Simulation summary

compound & space group & system & theory & mean atomic volume [A^3/atom] & experimental value \\
\hline
triclinic ordered Sr0.5Ca0.5Ge2O5 & P1 & - & HSE06 & 11.7 & - \\
CaSn(BO3)2 & R-3 & - & r2SCAN & 11.0 & volume 10.96 Å³/atom (diffraction) \\
tetragonal ordered WNbSi3.5Ge0.5 & I4mm & - & r2SCAN & 14.2 & - \\
trigonal Mg2O4Si & P-3m1 & under biaxial strain of -0.8% in the (0001) plane & r2SCAN & 10.2 & unstrained Mg2O4Si (Pnma): volume 10.33 Å³/atom (298 K, diffraction) \\
rhombohedral InNaS2 & R-3m & - & vdW-DF2 & 23.4 & volume 20.76 Å³/atom (diffraction) \\
orthorhombic Mo2N4Zr & Pbcm & - & r2SCAN & 11.3 & - \\
trigonal GeIKO6 & P312 & [1-100] axis strained uniaxially by +2.4% & MACE-MPA-0 (machine-learned potential) & 15.8 & - \\
tetragonal CsHf6Si10Te2 & P-4m2 & - & r2SCAN+rVV10 & 19.1 & - \\
monoclinic HgK2S3SeSi & Cm & - & PBEsol+D3 & 25.4 & - \\
tetragonal ordered Al0.5Ga0.5N & P4/nmm & superlattice period 2 + 2 & PET-OMAD-S+D3(BJ) (machine-learned potential) & 8.7 & - \\
monoclinic C18H10Cl2P2O4 & P21/c & - & HSE06+D3(BJ) & 11.1 & - \\
Cu2Zn(PO4)(OH)3·2H2O & P21/c & - & r2SCAN+U & 9.1 & volume 9.18 Å³/atom (296 K, diffraction) \\
rhombohedral ordered Mg0.4Cd0.6S0.6Te0.4 & R3m & [11-20] axis strained uniaxially by -1.6% & PBEsol & 27.4 & - \\
trigonal PbS3Zn2 & P-3m1 & - & r2SCAN & 19.3 & - \\
tetragonal FeMgPt2 & P4/mmm & - & revTPSS & 14.5 & - \\
orthorhombic GaRb2Sb2 & Pnma & - & r2SCAN+rVV10 & 38.1 & volume 38.61 Å³/atom (diffraction) \\
IrIn2 & C2/m & +4.5% biaxial strain in the (001) plane & vdW-DF2 & 24.9 & - \\
trigonal Ba3Fe2O9Sr & P-3m1 & - & r2SCAN & 13.9 & - \\
TiPdPt2 & P4/mmm & - & r2SCAN & 14.9 & - \\
tetragonal OS3Si2 & P-4n2 & - & r2SCAN & 22.5 & - \\
tetragonal AgHfNZr2 & P4/mmm & - & r2SCAN & 17.6 & - \\
tetragonal K2Na & P42/mnm & - & r2SCAN & 61.8 & - \\
tetragonal KNaO5SmTa & P4/nmm & - & r2SCAN & 14.8 & - \\
TiTaMoIr & F-43m & - & r2SCAN & 15.7 & - \\
trigonal CaLiPt2Si2 & P-3m1 & - & r2SCAN & 17.2 & - \\
K2LiAlBi2 & Ibam & - & r2SCAN+rVV10 & 31.2 & - \\
In3GaTe4 & P3m1 & - & r2SCAN+D4 & 34.8 & - \\
tetragonal Co3Ir3MoTi & P-4m2 & - & SevenNet-0 (machine-learned potential) & 13.3 & - \\
trigonal Au2MgSnZn & P3m1 & - & PBEsol & 19.6 & - \\
triclinic BaCuO4 & P-1 & - & r2SCAN & 14.3 & - \\
hexagonal AgAlCu & P-6m2 & - & PBEsol & 14.4 & - \\
orthorhombic CaO4Re & Pbcn & - & r2SCAN & 13.5 & - \\